First-principles data

We ran r²SCAN on microcline KAlSi3O8 and found that its crystallographic density Dx is 2.54 g/cm³, its energy above the convex hull of competing phases is -18 meV atom⁻¹ and its energy of cohesion is 6.21 eV atom⁻¹. As measured, KAlSi3O8 (P-1) has a density of 2.57 g/cm³ (triclinic (amazonstone)) and a cohesive energy of 5.8108 eV per atom (microcline, atomization enthalpy at 298 K, thermochemical enthalpies).

When rhombohedral BiI3(01-12) on top of monoclinic Bi2In4S9(100) is calculated with r2SCAN+rVV10, the work of separation is 0.15 J/m^2, the minimum distance across the interface d_min is 2.91 Å and the interfacial dipole shift is -0.20 eV.

We ran r²SCAN on Mg5CuAu4 in P4/mmm and found that its enthalpy of formation is -0.50 eV atom⁻¹.

When Ag2CrO4 in Pnma (on the r2SCAN structure) is calculated with LC-ωPBE, the calculated bandgap is 7.58 eV. When Ag2CrO4 (Pnma) is measured, the optical gap is 1.8 eV (at room temperature, by optical absorption, on a single crystal).

We ran r²SCAN on the (0001) surface of HoOF in R-3m (ending in F over Ho, from the bulk band edges) (remark: 4f levels left out) and found that its conduction band minimum below the vacuum level is 1.22 eV.

We ran GW (G0W0@r2SCAN) on PbSb2O6-type CaSb2O6 and found that its calculated bandgap is 5.59 eV. In the lab, it shows a band gap of 3.6 eV (layered structure).

We ran r2SCAN+rVV10 on fcc Au(100) on top of cubic Li2AgSb(100) (remark: this method failed a lab check: work of separation) and found that its work of separation is 1.86 J/m^2.

We ran r2SCAN+U on GaCrSbO6 in P42nm (at 600 K) and found that its intragranular κ_lat along the a axis (grain size 100 nm) is 5.7 W/(m·K), its b-axis lattice thermal conductivity of a single 100 nm grain is 5.7 W/(m·K) and its lattice contribution to the thermal conductivity along c within one grain of size 100 nm is 5.5 W/(m·K).

When LiSbPo2 in C2/c is calculated with r2SCAN+rVV10, the real permittivity ε′ at 633 nm is 1.1 and the imaginary relative permittivity (2nk) at 633 nm is 36.

When Sc5Mg2Cu2Ag in P4/mbm is calculated with r²SCAN, the σ_abs/V for a small spherical nanoparticle in water at λ = 400–700 nm is 25 μm²/μm³ and the σ_abs/V for a small spherical nanoparticle in water at λ = 700–1350 nm is 7.1 μm²/μm³.

We ran r²SCAN on Sr6Zn5Ga in Cmmm and found that its Zn 3d orbital occupancy per atom is 10, its occupied Zn 3d band centre relative to EF is -7.20 eV, its Ga 4s orbital occupancy per atom is 1.7, its occupied Ga 4s band centre relative to EF is -5.59 eV, its Ga 4p orbital occupancy per atom is 3.3 and its occupied Ga 4p band centre relative to EF is -0.94 eV.

When MoAl6 in Cmcm is calculated with r²SCAN, the real permittivity ε′ at 633 nm is 16 and the imaginary relative permittivity (2nk) at 633 nm is 27.